DFT results

At the r2SCAN+rVV10, for the best-conducting or the mean polarisation level, HgTi2Si2N5 in P3m1 shows an energy of the lowest-lying plasmon mode for the most conducting or the mean polarization of 14.82 eV.
According to r²SCAN, K2W2O7 in P2_1/c, monoclinic has a heat of formation of -2.4 eV atom⁻¹.
According to r²SCAN, KNaCoFe2O5 in P21 has a calculated density of 3.76 g/cc, a decomposition energy (negative if stable) of 70 meV atom⁻¹ and a cohesive energy of 4.63 eV atom⁻¹.
At the r²SCAN level, Ti3Os in Fm-3m, cubic shows a calculated density of 8.82 g/cc, a cohesive energy of 5.97 eV atom⁻¹ and a density of states at the Fermi energy of 0.533 per eV per atom.
At the r2SCAN+rVV10, from the Fermi surface level, Y4CI5 in C2/m, monoclinic shows an average plasma frequency of 1.63 eV.
According to r²SCAN, Ba4Sb6Te9S4 in C2/m, monoclinic has a volume per atom of 36 A^3/atom.
At the PBE level, Cu3Au-type CrPt3 shows a maximum local magnetic moment of 2.74 Bohr magnetons, a μ_0M_s of 0.52 T, an absolute value of the spin polarization at EF of 57 % and an energy advantage of parallel spin alignment over the best alternative arrangement of 27.5 meV per magnetic atom. Measurements on it find an ordered moment of 2.88 μB (for Cr, polarized neutron diffraction) and a saturation moment per atom of 0.63 μB (spontaneous magnetization).
According to r2SCAN+D4, HfGeTe in P4/nmm, tetragonal has a width of the photon-energy range with indefinite permittivity of 0.41 eV, a chroma of 3, a CIE L* of 73, an a* value of 0.00, a yellowness (b*) of -3 and a lowest of the three principal plasma energies of 1.22 eV.
At the HSE06 level, Lu2WO6 in P2_12_12_1, orthorhombic shows a volume per atom of 13 A^3/atom. Measurements on Lu2WO6 (P2/c) find a volume of 11.96 Å³/atom (300 K, diffraction).
At the revPBE+D3(BJ) level, sphalerite-type CdTe (ε_biax = -1.5% in the (001) plane) shows a strain energy Es of 1.725 meV atom⁻¹ and an average in-plane stress (tensile positive) of -0.548 GPa.
According to r2SCAN+rVV10, TaNI in Pmmn has a magnetic moment of 0.0 μB per atom.
According to r2SCAN+rVV10, CaZn2Bi2 in P-3m1 has a calculated density of 7.27 g/cc, a decomposition energy (negative if stable) of 57 meV atom⁻¹, a cohesive energy of 2.49 eV atom⁻¹ and a density of states at the Fermi energy of 0.04 per eV per atom.
According to PBE-D3, GeH(NMe2)3, 120 °C has a reaction energy E_rxn on the oxide substrate of -0.43 eV, a log10 of the exposure required to coat the hole, in Pa·s of 1.67 and a log₁₀(fraction of the slower surface coated) of -7.90.
According to rev-vdW-DF2, SiAsBr in P2_1/m, monoclinic has a heat of formation of -0.3 eV atom⁻¹.
At the r2SCAN+rVV10 level, LaCoC in P4_2/mmc, tetragonal shows a volume per atom of 17 A^3/atom.
At the HSE06 level, Cs2LiLaSb2 in P-4m2, tetragonal shows a computed band-gap energy of 2.0 eV.